DFT results

Within DFT (r2SCAN), rhombohedral Al3Cu2Se (space group R-3m) is found to have a mass density of 4.64 g/cm³, an E_coh of 3.72 eV/atom and an electronic density of states at the Fermi level N(EF) of 0.318 per eV per atom.

Within DFT (r2SCAN), hexagonal SnAg5 (space group P-62m) is found to have a min. optical phonon freq. at Γ (imag. as negative) of 61.31 cm-1.

orthorhombic InGaN2 (010) [wurtzite (10-10)] on a foordite SnNb2O6 (100) substrate was studied in r2SCAN+rVV10, where its work of separation equals 1.00 J m⁻², its shortest distance across the interface equals 2.16 Å and its interface dipole (ID) equals 0.43 eV.

The (10-12) surface of Sc2Be2C2S (space group P63/mmc) was studied in DFT (r2SCAN), where its γ_surf equals 1.5 J m⁻².

tetragonal Zn4Zr5 (space group I4/mmm) was studied in DFT (r2SCAN), where its net spin moment equals 0.0 μB per atom.

Ca2Cu3ZnSi4 (space group P-4m2) was studied in DFT (r2SCAN), where its Ca-3d N(EF) per eV per Ca atom equals 0.21, its Cu-3d N(EF) per eV per Cu atom equals 0.12, its Zn-3d N(EF) per eV per Zn atom equals 0.021 and its Si-3p N(EF) per eV per Si atom equals 0.43.

Within DFT (r2SCAN), the P 2p core level of Sr5(PO4)3F (space group P63/m) (reference: CoP, in space group 62) is found to have a core-electron binding energy (CEBE) measured from the VB top of 130.59 eV, a core-level binding energy shift of 1.09 eV, an initial-state contribution to the core-level shift of -1.77 eV and a final-state contribution to the core-level shift of 2.85 eV.

Within WC, tetragonal Zn2SrP2 (space group I4/mmm) (remark: doubtful: the gap is so narrow that the bands may be crossed or inverted) is found to have a calculated E_gap of 0.1 eV. In the lab, Zn2SrP2 (P-3m1) shows a band gap of 1.7 eV (powder, diffuse reflectance).

orthorhombic Bi2AgSb (space group Pmmm) was studied in DFT-PBEsol, where its atomic volume equals 28 Å^3/atom.

Within DFT (r2SCAN), orthorhombic TaYN2 (space group Pnma) is found to have a bulk resistivity times mean free path along the axis where the product is largest of 100 ×10⁻¹⁶ Ω m².

triclinic ZnBeGe2Sb3P (space group P1) was studied in DFT (r2SCAN), where its formation energy equals -0.1 eV/atom.

orthorhombic CuLa2Ge3 (space group Fmmm) was studied in DFT (r2SCAN), where its average Bader charge of La equals 1.46 e, its average Bader charge of Cu equals -0.43 e and its average Bader charge of Ge equals -0.83 e.

Within hybrid DFT (HSE06), the Pd_i defect in orthorhombic PdLi2O2 (space group Immm) is found to have an ε(2-/-) − Ev of 2.89 eV and an Ec − ε(2-/-) of 0.31 eV.

monoclinic Cu2K4Cs2O5 (space group C2/m) was studied in hybrid DFT (HSE06), where its calculated E_gap equals 2.8 eV.

tetragonal Cu6BaAs4 (space group I4/mmm) was studied in DFT (r2SCAN), where its L* equals 63, its a* value equals 38, its b* coordinate in CIELAB colour space equals 19 and its CIELAB chroma C* equals 42.

Within DFT (r2SCAN), orthorhombic Ag2SrF6 (space group Cmcm) is found to have a modulus of rigidity (G) of 12.9 GPa, an E of 35.0 GPa, a ν of 0.35, a mass density of 4.82 g/cm³, a bulk modulus (K) of 36.5 GPa and a Ranganathan–Ostoja-Starzewski anisotropy index of 2.2.